{"compound": "Nb6NiSn2", "space_group": "P-62m", "method": "r2SCAN", "calculated band gap [eV]": 0.00}
{"compound": "tungsten trioxide (001)/potassium fluoride (100) stack", "method": "r2SCAN+rVV10", "work of separation [J/m²]": 0.132, "shortest distance across [Å]": 3.07, "interface dipole [eV]": 0.324}
{"compound": "UMn4Al8", "space_group": "I4/mmm", "method": "r2SCAN", "volume [Å³/atom]": 15.6, "measured": "volume = 15.17 Å³/atom (diffraction)"}
{"compound": "La6IrSb2", "space_group": "P-62m", "method": "r2SCAN+rVV10", "net magnetic moment [μB/atom]": 0.20}
{"compound": "WRh5Pt2", "space_group": "I4/mmm", "method": "r2SCAN", "shear modulus [GPa]": 145, "Young's modulus [GPa]": 371, "Poisson ratio": 0.28, "density [g/cm³]": 15.8, "hydrostatic bulk modulus [GPa]": 284, "universal anisotropy index": 0.24}
{"compound": "Ag4Sn2Se3STe2", "space_group": "P1", "method": "optPBE-vdW", "formation energy [eV/atom]": -0.18}
{"compound": "clinosafflorite (CoAs2)", "method": "r2SCAN + spin-orbit coupling", "remark": "The undoped crystal's own electrons and holes change the coefficient by 10 μV/K or more up to 10¹⁸ per cm³ at 300 K, up to 10²⁰ at 600 K and up to 10²⁰ at 900 K, and the second set's often at heavier doping and lower temperature too. Those values, of which some even have their sign reversed, hang on the gap, and on giving electrons and holes the same relaxation time. r2SCAN usually makes a gap too narrow. HSE06 gives these bands a gap of 0.28 eV", "undoped Seebeck coefficient (best conducting, 300 K) [μV/K]": 84, "undoped Seebeck coefficient (best conducting, 600 K) [μV/K]": -32, "undoped Seebeck coefficient (best conducting, 900 K) [μV/K]": -81, "undoped Seebeck coefficient (second, 300 K) [μV/K]": -116, "undoped Seebeck coefficient (second, 600 K) [μV/K]": -70, "undoped Seebeck coefficient (second, 900 K) [μV/K]": -39}
{"compound": "Ag5Cu2", "space_group": "R-3m", "method": "PET-OMat-S (machine-learned potential)", "lowest optical phonon at the zone centre (negative if imaginary) [cm⁻¹]": 31.06}